Simulation summary

ScNi5As in P4/mmm by r2SCAN => N_3d(E_F) of Sc in states/(eV·Sc atom) 0.049, N_3d(E_F) of Ni in states/(eV·Ni atom) 0.25, N_4s(E_F) of As in states/(eV·As atom) 0.021, N_4p(E_F) of As in states/(eV·As atom) 0.25
Ir₅RhTa₆ in No. 71 by r2SCAN => DOS at the Fermi level 0.69 per eV per atom
MgGa2SnO6 in R3, electrons by HSE06+SOC => S at carrier concentration 1e+18 cm⁻³ and T = 300 K -329 μV/K, S at carrier concentration 1e+19 cm⁻³ and T = 300 K -148 μV/K, S at carrier concentration 1e+20 cm⁻³ and T = 300 K -40 μV/K
Pt₄Na₃Ge₄ in No. 217 by r2SCAN => V_zz at the Na nucleus -1.90 ×10²¹ V/m², quadrupole asymmetry parameter for sodium 0.00, Na quadrupolar coupling magnitude 4.78 MHz, highest nuclear quadrupole resonance frequency of sodium 2.39 MHz, V_zz at the Ge nucleus -15.8 ×10²¹ V/m², quadrupole asymmetry parameter for germanium 0.00
SnAl₃Zn₄La₂ in No. 115 by r2SCAN => heat of formation -0.47 eV atom⁻¹
CuMoNbTi in No. 47, (001) in-plane biaxial strain of +0.5% by SevenNet-l3i5 (machine-learned potential) => strain energy E_s 0.287 meV atom⁻¹, mean in-plane stress σ_∥ (positive = tensile) 0.564 GPa
GaSiO3 in P-31m, at 300 K by r2SCAN => median phonon mean free path for heat conduction 290 nm, median velocity of the phonons responsible for heat conduction 4.5 km/s, median lifetime of the phonons responsible for heat conduction 51 ps
Sr₂Ge₂Se₅ in No. 14, Vac_Sr defect, at (0.01, 0.16, 0.47), Wyckoff 4e, for the growth condition that minimizes the defect's E_f by r²SCAN+rVV10 with HSE06 band edges (remark: further charges may be stable) => ΔH_f (E_F = E_VBM + E_g/2) 1.15 eV
hexagonal ε-NbN, pressurized to 3 GPa by HSE06 => D(E) averaged from about 0.2 eV below to about 0.2 eV above E_F 0.394 states/eV per atom
Y₂CaS₃O in No. 8 by r2SCAN => frequency of the lowest Γ-point optical mode (negative values denote imaginary frequencies) 95.23 cm^-1, mean clamped-ion dielectric constant 4.721, directionally averaged long-wavelength refractive index 2.173
Ni₄MgO₈ in No. 166 by GW (G0W0@r²SCAN) => quasiparticle weight at the valence band maximum 0.56, quasiparticle weight at the conduction band minimum 0.66
NiMn2O6 in P-31m, (0001) surface, ending in half a plane of Ni over 3 O by r2SCAN => directionally averaged tensile surface stress -1.1 N/m
SnSr₂Te₃ in No. 71 by r²SCAN+rVV10 => DOS effective mass m_d* of the conduction band 0.99 m_e, electron effective density of states (Nc) at room temperature 2.5e+19 cm⁻³, energy difference between the first and second conduction bands 1.39 eV, effective mass of holes 0.37 m_e, effective hole mass for density of states calculations 2.8 m_e, N_v at room temperature 1.2e+20 cm⁻³
(112) scheelite-type LaAsO₄ surface by r2SCAN => surface energy 0.89 J/m^2
Au₂ScLuO₆ in No. 10, (100) in-plane biaxial strain of +4.5% by PET-MAD-S 1.6 (machine-learned potential) => frequency of the lowest Γ-point optical mode (negative values denote imaginary frequencies) 38.79 cm^-1
CaCoF5 in Cm by r²SCAN+U => V_zz at the Ca nucleus 2.06 ×10²¹ V/m², quadrupole asymmetry parameter for calcium 0.61, Ca quadrupolar coupling magnitude 2.03 MHz, highest nuclear quadrupole resonance frequency of calcium 0.418 MHz, V_zz at the Co nucleus 18.8 ×10²¹ V/m², quadrupole asymmetry parameter for cobalt 0.33
R-phase FeBiO₃ by r2SCAN => ρ_calc 8.34 g/cm^3, energy above the convex hull of competing phases 8 meV atom⁻¹, E_coh per atom 4.57 eV atom⁻¹ [measured: density = 8.38 g/cm³ (bulk)]
Ba4IrAg2 in C2/m by r2SCAN => heat of formation -0.22 eV atom⁻¹
FeSi2 in P6/mmm by r²SCAN+rVV10 => mean atomic volume 12.9 Å^3/atom [measured: FeSi2 (P4/mmm): volume = 12.88 Å³/atom (diffraction)]
BaSr3F8 in Pm-3m, interstitial F by r²SCAN with HSE06 band edges => transition level ε(0/+1) measured down from the CBM 8.27 eV, transition level ε(-1/0) measured from the VBM 1.66 eV, transition level ε(-1/0) measured down from the CBM 6.96 eV
Cu₂SiSe₂.₆₈₈S₀.₃₁₂ in No. 9, disordered solid solution by HSE06 => E_c(k) − E_VBM at zone-boundary k = (0, 1, 0) 1.80 eV
Ni₂Mo in No. 227 by LDA => D(E) averaged from about 0.2 eV below to about 0.2 eV above E_F 1.314 states/eV per atom
Ru₂Y₂Ge₂C in No. 12 by r2SCAN => Re ε_r at 633 nm wavelength 6.2, Im(ε) at 633 nm 16
ZnMoO4 in P-1 by HSE06 => calculated VBM–CBM gap 5.10 eV [measured: optical gap = 3.96 eV (roughly, as the cut-off of a 2 mm thickness, at an unstated temperature, by optical transmission, on a single crystal)]
Ag₂PtMg₃ in No. 123 by SevenNet-0 (machine-learned potential) => frequency of the lowest Γ-point optical mode (negative values denote imaginary frequencies) 65.79 cm^-1
ZrGeSb in P4/nmm by r2SCAN => square root of the c-axis mean-square displacement (MSD) of Zr at 298 K 0.062 Å, root-mean-square displacement of zirconium perpendicular to the c axis at 298 K 0.062 Å, square root of the c-axis mean-square displacement (MSD) of Ge at 298 K 0.072 Å, root-mean-square displacement of germanium perpendicular to the c axis at 298 K 0.075 Å, square root of the c-axis mean-square displacement (MSD) of Sb at 298 K 0.082 Å, root-mean-square displacement of antimony perpendicular to the c axis at 298 K 0.068 Å
BiPbCsS₃ in No. 11 by r²SCAN+rVV10 => heat of formation -0.85 eV atom⁻¹
Y₂SrO₄ in No. 63, Ca_Sr defect, substituted fraction x = 1/4 by r2SCAN => energy of substitution -0.06 eV
CuSbS3 in R-3, holes by r²SCAN+SOC (remark: The undoped crystal's own electrons and holes change the coefficient by 10 μV/K or more up to 10¹⁸ per cm³ at 300 K, up to 10¹⁹ at 600 K and up to 10²⁰ at 900 K, and the second set's often at heavier doping and lower temperature too. Those values, of which some even have their sign reversed, hang on the gap, and on giving electrons and holes the same relaxation time. r2SCAN usually makes a gap too narrow. HSE06 gives these bands a gap of 0.86 eV) => S at carrier concentration 1e+18 cm⁻³ and T = 300 K 597 μV/K, S at carrier concentration 1e+19 cm⁻³ and T = 300 K 417 μV/K, S at carrier concentration 1e+20 cm⁻³ and T = 300 K 231 μV/K, S at carrier concentration 1e+21 cm⁻³ and T = 300 K 76 μV/K
Pt₂IrMn in No. 123, Mn_Ir⁰ defect, 32 atoms/cell by PBEsol => D(E) averaged from about 0.4 eV below to about 0.4 eV above E_F 0.883 states/eV per atom, degree of spin polarisation around E_F 1.02 %, maximum atom-resolved spin moment 3.536 μ_B
AgMnLaSi₂ in No. 119 by r2SCAN => mean imaginary part of the interband dielectric function from 800 to 2500 nm 21
V₂GdEuO₈ in No. 119 by r2SCAN => conduction-band effective mass parallel to the ab plane 39 m_e